DFT results

[r2SCAN] AuInNd (space group P-62m, no. 189): V/N = 24.3 Å3/atom; vs experiment: volume 23.64 Å³/atom (diffraction)
[Stillinger-Weber (force field)] Cd5HgSe4Te2 (space group P3m1): V/N = 29.8 Å3/atom
[PET-MAD-S 1.6 (machine-learned potential)] CuAl2-type NiTa2 (space group I4/mcm, no. 140), +1.5% biaxial strain parallel to (001): V/N = 15.6 Å3/atom; vs experiment: unstrained NiTa2 (I4/mcm): volume 15.69 Å³/atom (diffraction)
[PET-OMAD-S+D3(BJ) (machine-learned potential)] C6H9N3S2 (space group P21, no. 4): V/N = 10.8 Å3/atom
[PBEsol] AuTi4Zn3 (space group P4/mmm, no. 123): V/N = 15.2 Å3/atom
[r2SCAN] CoLa2Sn (space group R3m, no. 160), -0.8% biaxial strain parallel to (11-20): V/N = 25.3 Å3/atom
[r2SCAN] Cd3Hg2S4Te (space group R3m, no. 160): V/N = 27.4 Å3/atom
[r²SCAN+D3(BJ)] silicon phosphide (SiP) (space group P-3m1, no. 164), +1% biaxial strain parallel to (0001): V/N = 20.6 Å3/atom; vs experiment: unstrained SiP (Cmc21): volume 20.64 Å³/atom (293 K, diffraction)
[PET-OMat-S (machine-learned potential)] Cd3Zn2Se2Te3 (space group Imm2): V/N = 30.9 Å3/atom
[LDA] CdGaIrNi (space group F-43m, no. 216): V/N = 14.0 Å3/atom
[r2SCAN] MnPb2Y (space group Pbam, no. 55): V/N = 24.9 Å3/atom
[r²SCAN+rVV10] Cl4I2TeTl2 (space group I4/m, no. 87): V/N = 32.0 Å3/atom
[r2SCAN] MnNaNiTe3 (space group P21/m, no. 11): V/N = 26.0 Å3/atom
[r2SCAN] CuGa5 (space group I4/mcm, no. 140): V/N = 16.6 Å3/atom
[r²SCAN+rVV10] Ba2S (space group P42/mnm): V/N = 42.9 Å3/atom
[r2SCAN] gallium antimonide (GaSb) (space group P42/mnm, no. 136): V/N = 30.5 Å3/atom
[PBEsol] Bi2CdKMgNa (space group Pmm2, no. 25): V/N = 30.9 Å3/atom
[r2SCAN] Ge4IrPd3Sc2 (space group P-4m2, no. 115): V/N = 17.2 Å3/atom
[r2SCAN] Ca2PtSi2 (space group C2/m): V/N = 20.8 Å3/atom
[r²SCAN+rVV10] FeLa (space group Fmmm, no. 69): V/N = 26.1 Å3/atom
[r2SCAN] AgAu8Ga2 (space group C2/m, no. 12): V/N = 17.4 Å3/atom
[r2SCAN] V2Al3 (space group C2/m): V/N = 14.3 Å3/atom
[r2SCAN] N2SSc3 (space group P63/mmc, no. 194): V/N = 13.3 Å3/atom
[r²SCAN+D4] cubic Laves phase LaRh2: V/N = 18.5 Å3/atom; vs experiment: volume 18.49 Å³/atom (diffraction)